Task: give the experimental result for TlCdF3 (Pm-3m, Z = 1, X-ray diffraction).
Answer: unit cell volume 84.89 Å³

Q: What unit cell volume has been measured for LiH (Fm-3m, 8 atoms per cell, diffraction)?
A: 65.31 Å³.